Simulation summary

Crystal, Symmetry, Case, Method, Remark, Result, measured
Re2WMg2O12, No. 60, -, r2SCAN, -, "electronic permittivity 2.59; lowest optical vibration at Γ 34 cm⁻¹; highest vibration at Γ, with the longitudinal shift 1042 cm⁻¹", -
Pb3YS4, No. 221, -, PBEsol, -, transverse speed of sound in a polycrystal 1.746 km/s; elastic Debye temperature 201.1 K, -
Eu3SBr4, No. 38, -, "r²SCAN+U, with Eu²⁺ and U = 5 eV", -, position of the lowest empty 4f level by r2SCAN+U 10.6 eV; position of the highest filled 4f level by r2SCAN+U 0.6 eV, -
zirconium dichloride, No. 225, -, LDA, -, volume 19.4 Å³ per atom, ZrCl2 (R3m): volume 21.33 Å³/atom (diffraction)
Ni5Si2Te8, No. 166, -, r²SCAN+rVV10, -, centre of the filled Ni d states -2.82 eV, -
barium orthotellurate, No. 225, -, r2SCAN, -, density 6.12 g/cm³; energy above competing phases 56 meV/atom; cohesive energy 4.98 eV/atom, -
Ag2Sc, No. 139, -, r2SCAN, -, resistivity at 300 K 9.1 μΩ cm, -
scandium monoselenide, No. 225, in the YSe lattice, SCAN, -, density of states within about 0.2 eV of the Fermi level 0.769 states/eV per atom; mean Fermi velocity 5.539 10⁵ m/s, -
Fe4CoGeO8, No. 44, -, r²SCAN+U, -, volume 10.8 Å³ per atom, -
Si7P, No. 166, widely separated impurity pair, rSCAN, doubtful: it includes the strain energy of another functional's geometry, interaction energy of the pair (negative for attraction) 0.030 eV, -
PdVF7, Cm, -, r²SCAN+U, -, density 3.77 g/cm³, -
MnAgCl3, No. 182, -, r²SCAN+rVV10, -, net moment 0.00 μB per atom, -